{"compound": "K₃Ag₃BiP", "space_group": "R3m, #160", "method": "vdW-DF3-opt2", "formation enthalpy [eV per atom]": -0.30}
{"compound": "NaLi₂Tl₃Br₆", "space_group": "C2/m, #12", "method": "r2SCAN+rVV10", "formation enthalpy [eV per atom]": -1.31}
{"compound": "Ti₂Ga", "space_group": "I4/mmm, #139", "expt.": "Ti2Ga (P63/mmc): formation enthalpy -117 kJ/mol (powder, 298 K, direct synthesis calorimetry)", "method": "HSE06", "remark": "doubtful: it includes the strain energy of another functional's geometry", "formation enthalpy [eV per atom]": -0.39}
{"compound": "Pa₃Ru₂RhGa₃", "space_group": "P-62m, #189", "method": "r2SCAN", "formation enthalpy [eV per atom]": -0.73}
{"compound": "Pd₂AuAl", "space_group": "P4/mmm, #123", "method": "r2SCAN", "formation enthalpy [eV per atom]": -0.59}
{"compound": "Ga₂MoO₆", "space_group": "Pbcn, #60", "method": "r2SCAN+rVV10", "formation enthalpy [eV per atom]": -2.09}
{"compound": "V7AlN2", "space_group": "Fm-3m", "method": "PBEsol", "formation enthalpy [eV per atom]": -0.64}
{"compound": "Mn₃OF₈", "space_group": "Cc, #9", "method": "r2SCAN+U", "formation enthalpy [eV per atom]": -2.57}
{"compound": "Li2CeP2", "space_group": "P-3m1", "method": "r2SCAN", "formation enthalpy [eV per atom]": -1.15}
{"compound": "Pb₂AlTaO₆", "space_group": "Pmm2, #25", "method": "PBEsol", "formation enthalpy [eV per atom]": -2.27}
{"compound": "NdGdCu₂O₂S₂", "space_group": "P4mm, #99", "method": "r2SCAN", "formation enthalpy [eV per atom]": -2.19}
{"compound": "IrAu₃", "space_group": "Pm-3m, #221", "method": "LDA", "formation enthalpy [eV per atom]": 0.35}
{"compound": "TiPt₃Zn₂", "space_group": "P-3m1, #164", "method": "r2SCAN", "formation enthalpy [eV per atom]": -0.73}
{"compound": "VRh₂Pt₆", "space_group": "C2/m, #12", "method": "r2SCAN", "formation enthalpy [eV per atom]": -0.26}
{"compound": "Sc6Sb3As2Te", "space_group": "C2/m", "method": "r2SCAN", "formation enthalpy [eV per atom]": -1.31}
{"compound": "La₃ZnN", "space_group": "P4/mbm, #127", "method": "r2SCAN+rVV10", "formation enthalpy [eV per atom]": -0.78}
{"compound": "NdTh", "space_group": "R-3m, #166", "method": "r2SCAN", "formation enthalpy [eV per atom]": 0.05}
{"compound": "Sr₃Rh₂", "space_group": "R-3, #148", "method": "r2SCAN", "formation enthalpy [eV per atom]": -0.16}
{"compound": "Pb₅Ge₃O₁₁", "space_group": "P-6, #174", "method": "r2SCAN", "formation enthalpy [eV per atom]": -1.56}
{"compound": "beta-MgMoO4", "space_group": "C2/m", "expt.": "formation enthalpy -329.9 kcal/mol, or -2.384 eV/atom (298 K)", "method": "PET-MAD (a learned potential that was trained on r2SCAN), at its own relaxed structure and not DFT's", "formation enthalpy [eV per atom]": -2.49}
{"compound": "Cu₃Ag₃Sn₃GeSi₆P₁₂", "space_group": "R3m, #160", "method": "HSE06", "formation enthalpy [eV per atom]": -0.16}
{"compound": "KCuC₂", "space_group": "P4/mmm, #123", "method": "r2SCAN", "formation enthalpy [eV per atom]": 0.17}
{"compound": "MnP2O6", "space_group": "C2/c", "method": "r2SCAN+U", "formation enthalpy [eV per atom]": -2.43}
{"compound": "Ba3TaSb3O", "space_group": "Pnma", "method": "r2SCAN+rVV10", "formation enthalpy [eV per atom]": -1.47}